With a hybrid's calculation of manganese's light (HSE06 ΔSCF on r²SCAN+U's structure, scaled to measurement), we obtain for Ca2BiO2(AsO4) (Cmc21) an E<sub>em</sub>(Mn²⁺) of 1.948 eV. Calculations on orthorhombic perovskite calcium zirconate with a hybrid's calculation of manganese's light (HSE06 ΔSCF on r²SCAN+U's structure, scaled to measurement) yield an E<sub>em</sub>(Mn²⁺) of 1.888 eV. With a hybrid's calculation of manganese's light (HSE06 ΔSCF on r²SCAN+U's structure, scaled to measurement), we obtain for MgAl2S4 (Pnma) an E<sub>em</sub>(Mn²⁺) of 1.754 eV. With a hybrid's calculation of manganese's light (HSE06 ΔSCF on r²SCAN+U's structure, scaled to measurement), we obtain for wurtz-stannite AgCd<sub>2</sub>GaS<sub>4</sub> an E<sub>em</sub>(Mn²⁺) of 2.182 eV.